First-principles data

r²SCAN run on Zn2Pt3O8 (R3m, no. 160) finished: ΔHf = -0.9 eV per atom
r²SCAN with spin-orbit coupling run on Ba2SbTe2F3 (Aem2, no. 39) finished: r2SCAN+SOC band gap = 0.38 eV
HSE06@PBE run on B3 AlP, +1.6% uniaxial strain parallel to [001] finished: computed minimum direct band gap = 4.068 eV [lab value: unstrained AlP (F-43m): smallest direct gap 3.6 eV (298 K, at zone centre)]
r²SCAN run on YAu5 (F-43m, no. 216), NSP calculation finished: theoretical density = 15.28 g/cc, cohesive energy = 4.01 eV per atom, DOS at the Fermi level = 0.495 per eV per atom
r²SCAN run on α-NaOH finished: V/N = 10 Å³/atom [lab value: NaOH (P21/m): volume 10.98 Å³/atom (diffraction)]
GGA-PBEsol run on B11 TiAu (P4/nmm, no. 129) finished: lattice constant a = 3.306 Å, unit-cell edge length c = 6.010 Å, theoretical density = 12.37 g/cc, nearest-neighbor distance averaged over all atoms = 2.704 Å [lab value: a = 3.33 Å (TiCu type (B11), room-temperature phase)]
r²SCAN run on LuScAs2 (P-4m2, no. 115) finished: theoretical density = 5.16 g/cc, decomposition energy (negative if stable) = 518 meV atom⁻¹, cohesive energy = 4.65 eV per atom
GGA-PBEsol run on fcc NbH2 finished: c44 = 87.71 GPa, VRH Poisson's ratio = 0.316, polycrystalline longitudinal sound velocity = 6.625 km s⁻¹, transverse wave speed cT in a polycrystalline solid = 3.434 km s⁻¹, Debye temperature derived from elastic moduli = 580.3 K
GGA-PBE run on perovskite SmCrO3 (remark: 4f moments left out) finished: total magnetic moment per atom = 0.0 Bohr magnetons per atom
r²SCAN run on CsCl-type ScCu finished: V/N = 17 Å³/atom [lab value: volume 17.26 Å³/atom (diffraction)]
PET-OMAD-S (machine-learned potential) run on NaCl-type BaS, (001)-plane biaxial strain: -1% finished: V/N = 31 Å³/atom [lab value: unstrained BaS (Fm-3m): volume 32.58 Å³/atom (diffraction)]
r²SCAN run on Cr2Nb2Si2N7 (P-3m1, no. 164) finished: theoretical density = 5.57 g/cc, decomposition energy (negative if stable) = 67 meV atom⁻¹, cohesive energy = 5.91 eV per atom, DOS at the Fermi level = 0.30 per eV per atom
GGA-PBEsol run on TlCu5Se3 (P21/m, no. 11) finished: ΔHf = -0.1 eV per atom
GGA-PBE run on Sc6ReSb2 (P-62m) finished: V/N = 23 Å³/atom
LDA run on Li5Mg3 (Cmmm, no. 65) finished: bulk elastic modulus = 25 GPa
r²SCAN run on B2 RhAl (Pm-3m), no spin finished: theoretical density = 8.18 g/cc, cohesive energy = 5.68 eV per atom, DOS at the Fermi level = 0.214 per eV per atom [lab value: RhAl (Pm-3m): density 8.1 g/cm³ (X-ray)]